Computed values

At the PBEsol level, TlBiS2 [R-3m] shows a lowest zone-centre optic mode frequency (negative when imaginary) of 43.04 cm^-1, a mean coefficient of linear thermal expansion at T = 300 K of 19.26 ppm/°C, a Grüneisen coefficient at a temperature of 300 K of 1.804, a Cp (300 K) of 99.32 J/(mol K) and a S at 298.15 K of 178.96 J/(mol K).
According to PET-OMAD-S (machine-learned potential), hcp Ru (at 6 gigapascals) has a lowest zone-centre optic mode frequency (negative when imaginary) of 212.8 cm^-1, a mean coefficient of linear thermal expansion at T = 300 K of 5.434 ppm/°C, an in-plane (⊥ c) coefficient of linear thermal expansion at 300 K of 3.950 ppm/°C, an α_c at 300 K of 8.400 ppm/°C, a Grüneisen coefficient at a temperature of 300 K of 1.968 and a Cp (300 K) of 23.03 J/(mol K). Experimentally, Ru (P63/mmc) at ambient pressure has a linear thermal expansion coefficient of 6.4 10⁻⁶/K (298 K), a linear thermal expansion coefficient of 8.6 10⁻⁶/K (along c, 293 K) and a heat capacity of 24.1 J/(mol K) (298.15 K, evaluated compilation). Experimentally, Ru (hcp, P63/mmc) at ambient pressure has a linear thermal expansion coefficient of 6.7 10⁻⁶/K (in the basal plane, 300 K).
According to PBEsol, AlB2-type TiB2 (at 7.5 gigapascals) has a lowest zone-centre optic mode frequency (negative when imaginary) of 545.6 cm^-1, a mean coefficient of linear thermal expansion at T = 300 K of 4.080 ppm/°C, an in-plane (⊥ c) coefficient of linear thermal expansion at 300 K of 3.074 ppm/°C, an α_c at 300 K of 6.093 ppm/°C, a Grüneisen coefficient at a temperature of 300 K of 1.246 and a Cp (300 K) of 42.42 J/(mol K). As measured, TiB2 (P6/mmm) at ambient pressure has a linear thermal expansion coefficient of 8.1 10⁻⁶/K (298 to 1573 K), a linear thermal expansion coefficient of 6.63 10⁻⁶/K (polycrystal, in the basal plane, 298 to 1023 K, high-temperature X-ray diffraction), a linear thermal expansion coefficient of 8.5 10⁻⁶/K (along c, 300 K, high-temperature X-ray powder diffraction) and a heat capacity of 43.8 J/(mol K).
According to PBEsol, hexagonal NiRh3 [P-6m2, No. 187] has a lowest zone-centre optic mode frequency (negative when imaginary) of 101.2 cm^-1, a mean coefficient of linear thermal expansion at T = 300 K of 8.434 ppm/°C, an in-plane (⊥ c) coefficient of linear thermal expansion at 300 K of 7.581 ppm/°C, an α_c at 300 K of 10.14 ppm/°C, a Grüneisen coefficient at a temperature of 300 K of 2.183 and a Cp (300 K) of 100.28 J/(mol K).